First-principles data

1. Ag2Al2S3Se (C2): r²SCAN lowest q = 0 optical phonon frequency ν_opt (minus sign if imaginary) 29.90 cm^-1, average high-frequency dielectric constant 5.474, directionally averaged long-wavelength refractive index 2.340
2. montroydite (HgO) (Pnma), -1% biaxial strain in the (001) plane: r²SCAN+D3(BJ) lowest q = 0 optical phonon frequency ν_opt (minus sign if imaginary) 35.66 cm^-1
3. sodium lithium aluminum fluoride (NaLi2AlF6) (R-3): PBEsol lowest q = 0 optical phonon frequency ν_opt (minus sign if imaginary) 125.2 cm^-1, average high-frequency dielectric constant 1.951, directionally averaged long-wavelength refractive index 1.397, extraordinary minus ordinary refractive index 0.008
4. CH4 (I-43m), at 1 GPa: vdW-DF-C09 lowest q = 0 optical phonon frequency ν_opt (minus sign if imaginary) 282.8 cm^-1
5. Br3PSr3 (Pm-3m), at the lattice parameters of Ca3PBr3: PBEsol lowest q = 0 optical phonon frequency ν_opt (minus sign if imaginary) -33.79 cm^-1, extraordinary minus ordinary refractive index 0.000
6. intermetallic MgZr2Rh (P4mm): HISS lowest q = 0 optical phonon frequency ν_opt (minus sign if imaginary) 129.8 cm^-1
7. magnesium mercury zinc sulfide (MgHgZn2S4) (R3m): HSE06 lowest q = 0 optical phonon frequency ν_opt (minus sign if imaginary) 34.31 cm^-1
8. gallium orthoniobate (I-4), at the lattice parameters of GaVO4: r²SCAN lowest q = 0 optical phonon frequency ν_opt (minus sign if imaginary) 102.4 cm^-1, average high-frequency dielectric constant 2.692, directionally averaged long-wavelength refractive index 1.641, extraordinary minus ordinary refractive index 0.008
9. ordered Ge0.75Sn0.25Te (I-42m): LDA lowest q = 0 optical phonon frequency ν_opt (minus sign if imaginary) -77.19 cm^-1
10. intermetallic BaLaNi2Bi2 (P-3m1): SevenNet-0 (machine-learned potential) lowest q = 0 optical phonon frequency ν_opt (minus sign if imaginary) 45.62 cm^-1
11. MgCdO2 (I-42d): r²SCAN lowest q = 0 optical phonon frequency ν_opt (minus sign if imaginary) 101.9 cm^-1, average κL at room temperature 13.01 W/m·K, κl,avg (300 K, no isotope scattering) 13.57 W/m·K
12. Ga3AlN4 (P-43m), +2.4% biaxial strain in the (001) plane: PBEsol lowest q = 0 optical phonon frequency ν_opt (minus sign if imaginary) 187.3 cm^-1, average κL at room temperature 99.78 W/m·K, lattice contribution to the thermal conductivity normal to the c axis at room temperature 101.2 W/m·K, κL along the c axis at room temperature 97.00 W/m·K, κl,avg (300 K, no isotope scattering) 108.0 W/m·K
13. intermetallic CaLaIrIn (Amm2): PET-MAD-S 1.6 (machine-learned potential) lowest q = 0 optical phonon frequency ν_opt (minus sign if imaginary) 77.62 cm^-1
14. intermetallic MgHfRuAu (F-43m): PET-MAD-S 1.6 (machine-learned potential) lowest q = 0 optical phonon frequency ν_opt (minus sign if imaginary) 115.0 cm^-1
15. 2H-SnS2 (P-3m1): r²SCAN+D3(BJ) lowest q = 0 optical phonon frequency ν_opt (minus sign if imaginary) 209.0 cm^-1, average κL at room temperature 11.49 W/m·K, lattice contribution to the thermal conductivity normal to the c axis at room temperature 16.07 W/m·K, κl,avg (300 K, no isotope scattering) 11.74 W/m·K; vs lab value: SnS2 (P-3m1): thermal conductivity = 3.45 W/(m K) (nanostructure, 16 nm, in the basal plane, 295 K, microfabricated thermoelectric measurement platform)
16. zirconium(IV) sulfide (R-3m), at p = 1.5 GPa: r²SCAN+D3(BJ) lowest q = 0 optical phonon frequency ν_opt (minus sign if imaginary) 166.7 cm^-1
17. intermetallic EuIrCuZn (R3m): HSE06 lowest q = 0 optical phonon frequency ν_opt (minus sign if imaginary) 58.60 cm^-1
18. Sn2GeSSe5 (P3m1), +3.6% shear strain between [11-20] and [1-100]: rVV10 lowest q = 0 optical phonon frequency ν_opt (minus sign if imaginary) 17.32 cm^-1
19. ordered W0.5Mo0.5O3 (R3m), at p = 8 GPa: PBEsol lowest q = 0 optical phonon frequency ν_opt (minus sign if imaginary) -112.3 cm^-1
20. intermetallic LaPdZn2 (R3m): PBEsol lowest q = 0 optical phonon frequency ν_opt (minus sign if imaginary) 56.25 cm^-1
21. Ga7P2Bi2Sb3 (R3m): PBEsol lowest q = 0 optical phonon frequency ν_opt (minus sign if imaginary) 23.07 cm^-1
22. AlGa3N3Sb (Cm): r²SCAN lowest q = 0 optical phonon frequency ν_opt (minus sign if imaginary) 115.4 cm^-1
23. barium copper palladium germanide (Ba2CuPdGe6) (Amm2): MACE-MPA-0 (machine-learned potential) lowest q = 0 optical phonon frequency ν_opt (minus sign if imaginary) 62.03 cm^-1
24. sodium silver titanium sulfide (Na2Ag2TiS4) (C222): HSE06 lowest q = 0 optical phonon frequency ν_opt (minus sign if imaginary) -56.10 cm^-1
25. CaTiIrIn (F-43m): PET-OMat-S (machine-learned potential) lowest q = 0 optical phonon frequency ν_opt (minus sign if imaginary) 117.7 cm^-1
26. cinnabar cadmium(II) telluride (P3121), (10-10) in-plane biaxial strain of +2.4%, no out-of-plane cell relaxation: Stillinger-Weber (force field) lowest q = 0 optical phonon frequency ν_opt (minus sign if imaginary) 32.76 cm^-1
27. ordered LaAl0.25Ga0.75 (Cm), ε_biax = +2% in the (001) plane: CHGNet 0.3.0 (machine-learned potential) (remark: doubtful: it relaxed to a cell whose proportions differ from the given one's by over 8%) lowest q = 0 optical phonon frequency ν_opt (minus sign if imaginary) 41.39 cm^-1
28. NbFe5 (F-43m), at 6 GPa: r²SCAN lowest q = 0 optical phonon frequency ν_opt (minus sign if imaginary) 163.9 cm^-1
29. hexagonal diamond elemental silicon, +1.5% shear, axes [1-100] and [0001]: PBEsol lowest q = 0 optical phonon frequency ν_opt (minus sign if imaginary) 93.22 cm^-1
30. tin lead telluride (SnPbTe2) (R-3m): PBEsol lowest q = 0 optical phonon frequency ν_opt (minus sign if imaginary) 36.84 cm^-1, average κL at room temperature 1.895 W/m·K, κL along the c axis at room temperature 1.965 W/m·K, κl,avg (300 K, no isotope scattering) 1.905 W/m·K; vs lab value: Pb0.5Sn0.5Te (alloy, Fm-3m): thermal conductivity = 0.77 W/(m K) (295 K, less the electrons' part)
31. Ge7Si (P-4m2), -1% uniaxial strain along [100]: PBEsol lowest q = 0 optical phonon frequency ν_opt (minus sign if imaginary) 66.20 cm^-1
32. O8SbVY2 (I-4m2): PBEsol lowest q = 0 optical phonon frequency ν_opt (minus sign if imaginary) 74.39 cm^-1, average high-frequency dielectric constant 4.110, average κL at room temperature 3.310 W/m·K, κL along the c axis at room temperature 3.682 W/m·K, directionally averaged long-wavelength refractive index 2.027, extraordinary minus ordinary refractive index 0.182